Within r2SCAN+U, a random solid solution of LaVₓY₁₋ₓO₃ (x = 0.625) (Pnma, #62) is found to have a volume of 13 Å^3/atom.
Within r2SCAN+rVV10, C₁₉H₁₂INO (P2₁, #4) is found to have a volume of 11 Å^3/atom.
Within GGA-PBEsol, the Ir-Ru compound IrRu₇ (Fm-3m, #225) is found to have a volume of 13 Å^3/atom.
Within r2SCAN+rVV10, the potassium lithium strontium chloride K₂LiSrCl₅ (Cmc2₁, #36) is found to have a volume of 27 Å^3/atom.
Within DFT-LDA, ordered Si₀.₅Sn₀.₅ (Fm-3m, #225) is found to have a volume of 21 Å^3/atom.
Within r2SCAN+rVV10, the strontium lead tin chloride SrPb₂SnCl₈ (Pmmm, #47) is found to have a volume of 28 Å^3/atom.
PdSe₆Cl₂ (P2₁/c, #14) was studied in r2SCAN+rVV10, where its volume equals 26 Å^3/atom.
Within r²SCAN, the La-Co-Zn compound LaCo₅Zn₇ (Imm2, #44) is found to have a volume of 14 Å^3/atom.
Within r²SCAN, ordered Mg₀.₅Zn₄.₅Cu (P6/mmm, #191) is found to have a volume of 14 Å^3/atom.
Within r²SCAN, C36 NbZn2 (P63/mmc) is found to have a volume of 15 Å^3/atom. Measurements on it find a volume of 15.02 Å³/atom (diffraction).
Ba₃Pt₃Al₂ZnIn₃ (Cm, #8) was studied in GGA-PBEsol, where its volume equals 26 Å^3/atom.
the Pt-Cu-Ag compound PtCu₄Ag (C2/m, #12) was studied in EAM (force field) (remark: doubtful: it relaxed to a cell whose proportions differ from the given one's by over 8%), where its volume equals 13 Å^3/atom.